Simulation summary

Within r²SCAN, for the best-conducting or the mean polarisation, CaGaSi (P6̄m2) (wavelength: 480, thickness: 10) (remark: above a zero of ε1 at 0.94 eV that is too damped to count) is found to have an Epl of the lowest plasmon mode (best-conducting or average polarization) of 13.70 eV.
Within r²SCAN+rVV10, BiI3 (P63/mcm) is found to have a volumetric mass density of 5.54 g cm⁻³ and a crystal binding energy relative to isolated atoms of 2.20 eV atom⁻¹. In experiments on BiI3 (R-3), the cohesive energy is 1.62 eV per atom (heats of formation). In experiments on BiI3 (hexagonal, R-3), the density is 5.778 g/cm³ (288 K).
Within PET-OMat-S (machine-learned potential), ordered In₀.₅Ga₀.₅N (R3m) (+3.6% uniaxial strain along [0001]) is found to have a strain-induced change in total energy of 14.51 meV atom⁻¹ and a uniaxial stress (tension positive) of 9.307 GPa.
LaAu₂In₂ (I4/mmm) was studied in r2SCAN, where its net magnetic moment μ equals 0.00 μB per atom.
Within PET-MAD-S 1.6 (machine-learned potential), MgLa₂TiO₆ (P2₁/c) (+3% biaxial strain in the (001) plane) is found to have a strain-induced change in total energy of 17.88 meV atom⁻¹ and a mean in-plane stress σ∥ (positive = tensile) of 7.591 GPa.
Within r²SCAN with spin-orbit coupling, K₃Pb₃Sn₂SiH₃ (P31m) is found to have a proportion of conduction band edge spin polarization along one axis, r2SCAN meta-GGA of 50 %, a r²SCAN spin-splitting energy ΔE at the CBM of 60 meV, a r2SCAN spin splitting at the valence band maximum of 0.000 meV, a CBM Rashba splitting parameter calculated with r²SCAN of 3.81 eV Å and a Rashba parameter at the VBM (r2SCAN) of 0.10 eV Å.
Within r²SCAN+rVV10, NbOClF (C2) (gap: HSE06, wavelength: 459, thickness: 500) is found to have a theoretical Kane energy at the minimum direct band gap of 0.01 eV.
wurtzite zinc monoxide (P6₃mc) (+2.4% biaxial strain in the (0001) plane) was studied in PET-MAD-S 1.6 (machine-learned potential), where its direction-averaged lattice contribution to the thermal conductivity at 300 K equals 48.90 W/mK, its κL (⊥ c, 300 K) equals 46.88 W/mK, its phonon thermal conductivity along the c-axis at 300 K equals 52.96 W/mK and its directionally averaged lattice thermal conductivity at 300 K without isotope scattering equals 53.73 W/mK. In the lab, unstrained ZnO (P63mc) shows a thermal conductivity of 60 W/(m K) (ceramic, 298 K, 0.5% porosity), a thermal conductivity of 42 W/(m K) (in the basal plane, 295 K, time-domain thermoreflectance) and a thermal conductivity of 54 W/(m K) (single crystal, along c, 300 K).
B2 YAu (Pm3̄m) was studied in PBEsol, where its atomic volume equals 22.4 Å³/atom. Measurements on it find a volume of 22.54 Å³/atom (diffraction).
ordered Cd₀.₅Zn₀.₅S (Pmc2₁) was studied in r²SCANh, where its theoretical band gap Eg equals 2.64 eV.
Within GW (G0W0@PBE), zinc-blende gallium monophosphide is found to have a theoretical band gap Eg of 2.07 eV. In experiments on it, the band gap is 2.25 eV (zincblende, indirect).
NaFeZr₂O₆ (Amm2) was studied in PET-OMat-S (machine-learned potential) (remark: not the ground state), where its lowest q = 0 optical phonon frequency ν_opt (minus sign if imaginary) equals -77.84 cm-1.
Pd (Fm-3m) (+2.25% biaxial strain in the (001) plane) was studied in EAM (force field), where its strain-induced change in total energy equals 5.631 meV atom⁻¹ and its mean in-plane stress σ∥ (positive = tensile) equals 2.466 GPa.
Within PW91, NbCo₂Cu (P4/mmm) (on the lattice of NbCo2Al) is found to have an average DOS within approximately ±0.2 eV of the Fermi level of 1.364 states/eV per atom and an average vF of 2.765 10⁵ m/s.
Ti₂TaSiC₂ (P6₃/mmc) was studied in r2SCAN, where its volumetric mass density equals 7.37 g cm⁻³ and its D(EF) equals 0.336 per eV per atom.
Within PBE, Mo₂ZrCN₂ (P3m1) is found to have a theoretical band gap Eg of 0.00 eV.
LaZnAl (Imma) was studied in r²SCAN+rVV10, where its electric field gradient Vzz at the Al site equals 2.01 10²¹ V/m², its EFG asymmetry parameter η at Al equals 0.22 and its ν_NQR of the highest-frequency ²⁷Al line equals 2.11 MHz.
elemental rubidium (Rb) (Im3̄m) (+2.4% biaxial strain in the (111) plane, other dimensions held) was studied in MACE-MPA-0 (machine-learned potential), where its strain-induced change in total energy equals 5.121 meV atom⁻¹ and its mean in-plane stress σ∥ (positive = tensile) equals 0.375 GPa.
Within r²SCAN+rVV10, Cs3CoFeO5 (R3m) is found to have a volumetric mass density of 4.88 g cm⁻³, a signed distance to the hull of all other phases (positive above) of 54 meV atom⁻¹ and a crystal binding energy relative to isolated atoms of 4.24 eV atom⁻¹.
Na₂Ti(BO₃)₂ (R3̄) was studied in r2SCAN, where its DOS effective mass of electrons mde equals 2.56 m_e, its smallest principal value of the conduction-band effective mass tensor equals 2.55 m_e, its electron effective mass in the heaviest direction equals 3.79 m_e, its splitting between the lowest and next conduction bands at the conduction band minimum equals 0.28 eV, its density of states effective mass of holes mdh equals 23.78 m_e and its minimum eigenvalue of the hole effective-mass tensor equals 5.17 m_e.
Within r2SCAN, HfMoP (P6̄2m) is found to have a solar absorptance of a flat surface of 50 %, a quasi-static Q_LSPR (−ε1/ε2) at 450 nm of 0.00, a R(450 nm) of 52 % and a reflectance contrast between polarisations at 450 nm of 10 points.
WSiC₂ (P6₃mc) was studied in PBEsol, where its lowest q = 0 optical phonon frequency ν_opt (minus sign if imaginary) equals 57.65 cm-1.
delta-TiH2 (Fm-3m) (at 4 GPa) was studied in PBE, where its lowest q = 0 optical phonon frequency ν_opt (minus sign if imaginary) equals 1150 cm-1.
Within vdW-DF-cx, the (0001) HfSnO₃ surface (R3̄) is found to have a surface ionization potential (IP) of 5.12 eV.